At the MACE-MPA-0+D3(BJ) (machine-learned potential) level, a sheet of 2H-SnS₂ (thickness of 4 layers) shows an energy of cleavage of 0.35 J m⁻².
According to DFT (r2SCAN), the Na-Pt-Cd compound NaPtCd₂ in Fm3̄m has a net spin moment of 0.00 μB per atom.
According to DFT (r2SCAN), barium nickel silicide (BaNiSi₃) in I4mm has a computed VBM–CBM gap of 0.00 eV.
At the DFT (r2SCAN) level, the Pt-Al compound Pt₂Al₃ in P3̄m1 shows an average volume per atom of 15.9 Å^3/atom.
In the lab, unstrained ReO3 (Pm-3m) shows a volume of 13.02 Å³/atom (diffraction). According to DFT (PBEsol), cubic ReO₃ in Pm3̄m (-1.5% [110] uniaxial strain) has an average volume per atom of 13.1 Å^3/atom.
According to r2SCAN+U+rVV10, iron rhenium oxide (FeRe₂O₈) in C2/m (remark: the magnetic order is undecided) has a largest local moment of 3.47 μ_B, a spontaneous magnetization of 0.29 T and an E(lowest non-FM order) − E(FM) of 0.0 meV per magnetic atom.
According to DFT (PBEsol), the Ti-Ta-Re compound TiTaRe₂ in P4mm has a θD from elastic constants of 352.7 K.
According to DFT (r2SCAN), lanthanum yttrium manganese silicide (LaYMn₆Si₅) in I4mm has a crystal density of 5.13 g cm⁻³, a decomposition energy ΔEd (compound minus competing phases) of 64 meV/atom, an E_coh per atom of 4.41 eV per atom and a N(EF) of 0.50 per eV per atom.
At the DFT (r2SCAN) level, ZrTiTaB6 in P6mm shows a net spin moment of 0.00 μB per atom.
According to PBEsol+D3, cubic SrF2 in Fm-3m has a lowest zone-centre optic mode frequency (negative when imaginary) of 226.5 cm-1.
According to hybrid DFT (HSE06), strontium lanthanum scandium oxide (SrLa₂Sc₂O₇) in I4/mmm has a computed min. direct gap of 5.07 eV.
According to isotropic Eliashberg theory in PBEsol, the Li-Ag-Be compound LiAgBe₄ in F4̄3m has an isotropic Eliashberg Tc of 0.0 K.
As measured, Ba (Im-3m) at ambient pressure has a C11 of 12.6 GPa (single crystal) and a C12 of 8 GPa (single crystal). As measured, Ba (bcc (A2), Im-3m) at ambient pressure has a Young's modulus of 12.85 GPa (298 K). As measured, Ba (bcc, Im-3m) at ambient pressure has a shear modulus of 4.86 GPa (298 K, annealed). According to DFT (PBEsol), Ba in Im3̄m (P = 3 GPa) has a density of electronic states g(E) within roughly 0.2 eV on either side of the Fermi level of 1.293 states/eV per atom, an average vF of 4.241 10⁵ m/s, a G_VRH of 8.01 GPa, a Young's modulus (Voigt–Reuss–Hill average) of 20.61 GPa, an elastic stiffness constant C11 of 20.31 GPa and an elastic stiffness constant C12 of 13.90 GPa.
At the DFT (r2SCAN) level, KNO₂F(NO₃) in Amm2 shows a crystal density of 2.00 g cm⁻³, a decomposition energy ΔEd (compound minus competing phases) of 15 meV/atom and an E_coh per atom of 3.59 eV per atom.
At the PET-OMAD-S (machine-learned potential) level, delta-AuSn(101̄0) surface (11.5 Å thick layer) shows a γ_surf of 0.67 J m⁻².
According to GFN1-xTB (tight binding), zinc-blende AlAs in F4̄3m (uniaxial [110] strain of -3.6%, laterally clamped) has a strain energy Es of 10.68 meV/atom and a tension-positive uniaxial stress of -4.516 GPa.